MgPt₂Ga (I4/mmm)
functional: r²SCAN
absorption of a small sphere in water (400 to 700 nm): 18 μm²/μm³
absorption of a small sphere in water (700 to 1350 nm): 5.0 μm²/μm³

TaMoCo3Ni3 (Amm2)
functional: PBEsol+SOC
density of states within about 0.2 eV of the Fermi level: 0.642 states/eV per atom

Au₃NbTe₄ (P4̄3m), Nb-site vacancy
functional: r2SCAN+rVV10 with HSE06 band edges
remark: further charges may be stable
transition level above valence band (-3/-4): 1.18 eV
transition level below conduction band (-3/-4): 0.40 eV
transition level above valence band (-4/-5): 1.20 eV
transition level below conduction band (-4/-5): 0.38 eV

ScP₃O₉ (Cc)
functional: r²SCAN
spontaneous polarisation: 1.2 μC/cm²
switching barrier upper bound: 5.6 meV/atom
polar well depth upper bound: 5.6 meV/atom
ideal switching field upper bound: 89.7 MV/cm
non-polar reference's energy above the crystal: 5.6 meV/atom

RbCaIBr₂ (P4mm)
functional: r2SCAN+rVV10
field gradient Vzz (Rb): 0.86 ×10²¹ V/m²
field gradient's asymmetry (Rb): 0.00
quadrupole coupling size (Rb): 2.76 MHz
highest NQR line (Rb): 1.38 MHz
field gradient Vzz (Ca): 1.56 ×10²¹ V/m²
field gradient's asymmetry (Ca): 0.00

Rb₂YScTe₄ (P2/m), substitutional N on the Te site, Wyckoff 2m, x = 0.24, y = 0, z = 0.7, optimal growth conditions for forming this defect
functional: r2SCAN+rVV10 with HSE06 band edges
formation energy with Fermi level at valence band top (charge +1): 3.32 eV
formation energy with Fermi level at valence band top (charge 0): 2.81 eV
formation energy with Fermi level at valence band top (charge -1): 2.85 eV

SrAl2(P2O7)2 (P-1), holes
functional: r2SCAN + spin-orbit coupling
remark: The holes are so heavy that they may hop rather than move in bands, which the calculation assumes
highest power factor over relaxation time (300 K): 8.0 ×10¹⁰ W/(m K² s)
highest power factor over relaxation time (600 K): 13 ×10¹⁰ W/(m K² s)
highest power factor over relaxation time (900 K): 13 ×10¹⁰ W/(m K² s)

TlSmW₂O₈ (C2/c), at T = 300 K
functional: r²SCAN
lattice thermal conductivity: 1.9 W/(m K)
isotopically pure lattice thermal conductivity: 1.9 W/(m K)
lattice thermal conductivity in 100 nm grains: 1.6 W/(m K)
lattice thermal diffusivity: 0.80 mm²/s
isochoric heat capacity: 2.31 MJ/(m³ K)
heat capacity weighted anharmonic linewidth percent of frequency: 2.1

rock-salt NaBr (Fm3̄m), at the r2SCAN+rVV10 geometry
functional: HSE06
calculated least direct gap: 5.50 eV
observed: band gap = 7.1 eV

Rb₂BiCo₃F₁₂ (C2/m)
functional: r2SCAN+U
net spin moment (with spin-orbit coupling): 2.00 μB per formula unit

Ag₂HfTeO₆ (R3), electron carriers
functional: HSE06 + spin-orbit coupling
highest power factor over relaxation time (300 K): 2.6 ×10¹⁰ W/(m K² s)
highest power factor over relaxation time (600 K): 7.1 ×10¹⁰ W/(m K² s)
highest power factor over relaxation time (900 K): 13 ×10¹⁰ W/(m K² s)

Ca9Ge3N2 (P-3m1)
functional: r²SCAN
states at the Fermi level per eV per atom of its element (Ca 3d): 0.23
states at the Fermi level per eV per atom of its element (Ge 4s): 0.005
states at the Fermi level per eV per atom of its element (Ge 4p): 1.27
states at the Fermi level per eV per atom of its element (N 2p): 0.049